DFT results

With PW91, we obtain for rock-salt potassium fluoride (-1.5% biaxial strain in the (001) plane) a mean atomic volume of 19.2 Å3/atom. As measured, unstrained KF (Fm-3m) has a volume of 19.11 Å³/atom (diffraction).
Calculations on an atomically thin sheet of Al2TeSe in No. 160 (4 layers) with PET-OMat-S+D3(BJ) (machine-learned potential) yield a cleaving energy of 0.28 J m-2.
With HSE06 hybrid DFT, we obtain for PdF2-type magnesium fluoride a static relative permittivity of 8.9. As measured, MgF2 (P42/mnm) has a static permittivity of 5 (bulk value).
With VASP (PBE+U), we obtain for a 900 nm Ga21In15N36 layer (doping level 1E17/cm³) containing Ca impurities a defect energy level relative to the valence band maximum of 0.4558 eV and a log10(J_dark) of -25.7 A/cm².
With DFT (PBEsol), we obtain for L21 LaAg2In (+2.25% biaxial strain in the (110) plane) a computed Eg of 0.00 eV.
With r2SCAN+rVV10, we obtain for K2TeI6 (potassium hexaiodotellurate) in No. 14 an electron effective mass for density of states calculations of 0.97 m_0, an effective electron mass mn* in the direction of lowest mass of 0.57 m_0, an electron effective mass in the heaviest direction of 1.17 m_0, an energy separation to the next conduction band at the CBM of 0.02 eV, a density of states effective mass of holes mdh of 2.37 m_0 and an effective hole mass mh* along the direction of smallest mass of 0.87 m_0.
Calculations on KAuTe in No. 194 with DFT (PBEsol) yield a stiffness matrix element C44 of 10.57 GPa, a ν (Hill average) of 0.277, an aggregate compressional wave velocity VP of 2.882 km/s, a transverse sound velocity vt of the polycrystalline aggregate of 1.602 km/s and a Debye temperature ΘD from the average sound velocity of 169.6 K.
Calculations on PbF4 (lead tetrafluoride) in No. 139 with DFT (PBE) yield a ρ of 5.50 g/cm^3, a signed distance to the hull of all other phases (positive above) of -138 meV atom⁻¹ and a cohesive energy of 3.35 eV atom⁻¹. In experiments on it, the density is 6.7 g/cm³ (tetragonal, 298 K) and the cohesive energy is 3.02 eV per atom (heats of formation).
With r2SCAN+rVV10, we obtain for K2MnTe2 in No. 122 a mean atomic volume of 34.5 Å3/atom. Measurements on K2MnTe2 (Ibam) find a volume of 36.25 Å³/atom (diffraction).
With optB88-vdW, we obtain for TiRu2Al in No. 225 (on the lattice of TiNi2Al) a DOS within ~0.2 eV of EF of 0.810 states/eV per atom and a mean magnitude of the group velocity on the Fermi surface of 3.671 10⁵ m/s.
Calculations on YNi2B2C (yttrium nickel borocarbide) in No. 139 (-3% biaxial strain in the (001) plane, other dimensions held) with DFT (PBEsol) yield a c-axis resistivity–mean free path product of 9.876 10⁻¹⁶ Ω m², an elastic strain energy of 29.56 meV atom⁻¹ and an average in-plane normal stress (+ tensile, − compressive) of -16.15 GPa.
Calculations on MoAs2 (molybdenum diarsenide) in No. 12 with r2SCAN meta-GGA yield a ρ of 8.02 g/cm^3, a signed distance to the hull of all other phases (positive above) of -18 meV atom⁻¹, a cohesive energy of 4.06 eV atom⁻¹ and a total density of states (TDOS) at EF of 0.32 per eV per atom.
With HSE06 hybrid DFT, we obtain for Tl3BiSe3 in No. 160 a computed Eg of 1.33 eV.
Calculations on ScC2 in No. 191 (on the lattice of ScB2) with r2SCAN meta-GGA yield a mean distance to the closest neighbouring atom of 2.053 Å and a mean distance d_avg of the 3 nearest atoms from the C site of 1.815 Å.
Calculations on C7H12N2Cl2 in No. 12 with r2SCAN+D4 yield a ρ of 1.39 g/cm^3 and a signed distance to the hull of all other phases (positive above) of 238 meV atom⁻¹.
Calculations on Ru2BeSi in Fm-3m with PBEsol with the coupling to phonons yield a γ of 8.59 mJ/(mol K²).